monoclinic C2HAg2ClN2S2 in P2_1/c
functional: r2SCAN+rVV10
bulk modulus B0: 27 GPa

orthorhombic GaVS4 in Pnc2
functional: PBEsol+DMFT
maximum dynamically screened moment of a d shell in the paramagnetic state: 0.249 Bohr magnetons
maximum short-time (τ = 0) d-shell moment: 1.823 Bohr magnetons
QP mass enhancement: 1.237

monoclinic Mn6N in C2/m
functional: r²SCAN
D_calc: 6.19 g/cm3
decomposition energy ΔEd (compound minus competing phases): 6 meV per atom
atomisation energy per atom: 3.67 eV atom⁻¹
Fermi-level density of states: 0.61 per eV per atom

orthorhombic Ti5Rh6Al in Immm
functional: r²SCAN
normalized volume derivative of the magnetic moment, (V/M)(dM/dV): 1.14
bulk modulus (K): 207 GPa

monoclinic AlVTe2O8 in P2_1/c
functional: r2SCAN0
volume: 13.0 Å3/atom
lab value: volume = 13.05 Å³/atom (298 K, diffraction)

elpasolite-type (NH4)2NaAlF6
functional: r²SCAN
bulk modulus B0: 46 GPa

orthorhombic Rb3Al2(PO4)3 in Cmc2_1
functional: r²SCAN
Frohlich constant for electrons: 3.89
polaron binding energy for electrons: 169 meV
electron effective mass including polaronic renormalisation: 1.3 m_0
mean LO phonon frequency ωLO: 41 meV

chromium (110) in contact with yttrium fluoride (111)
functional: r2SCAN+rVV10
remark: this method failed a lab check: a work of adhesion's change between two substrates
ideal work of separation (W_sep): 1.01 J m⁻²
Wad (capped at 2γ_metal): 1.01 J m⁻²
θc: 133 °

TiAl(101) on Ca-ended CaTiO3(010) (orthorhombic perovskite structure)
functional: r2SCAN+rVV10
remark: this method failed a lab check: a work of adhesion's change between two substrates
ideal work of separation (W_sep): 1.37 J m⁻²
Wad (capped at 2γ_metal): 1.37 J m⁻²
θc: 109 °

cubic sodium oxide (111) with a cubic aluminum phosphide (111)A overlayer
functional: r2SCAN+rVV10 with HSE06 band edges
valence band lineup (AlP measured from Na2O): 2.84 eV
conduction band lineup (AlP measured from Na2O): 1.51 eV

niocalite (Ca7NbSi4O17F), O vacancy (V_O), Wyck. 2a, frac. coords. 0.64 0.27 0.18
functional: DD-RSH-CAM
remark: further charges may be stable
(2+/+) double donor level above the valence band: 4.57 eV
(2+/+) double donor level below the conduction band: 3.30 eV
(+/0) donor level above the valence band: 5.75 eV

monoclinic YbBiO4 in P2/c
functional: r²SCAN
E_hull: 0.0 meV per atom
atomisation energy per atom: 4.63 eV atom⁻¹
D_calc: 9.73 g/cm3
formation energy with SOC: -1.965 eV atom⁻¹

monoclinic CaYAgS3 in C2/m
functional: r²SCAN
formation energy from the elements: -1.82 eV atom⁻¹

RbTl2MnCl5 in I4/mcm
functional: r2SCAN+U+rVV10
max. atomic-sphere spin moment ms: 4.31 Bohr magnetons

rhombohedral K2SrZn2H8 in R-3m
functional: r²SCAN
in-plane (ab) hole effective mass: 1.6 m_0
c-axis hole mass mh,c: 3.6 m_0

rhombohedral Cd6BeS7 in R3m
functional: GGA-PBEsol
min. optical phonon freq. at Γ (imag. as negative): 23.61 cm^-1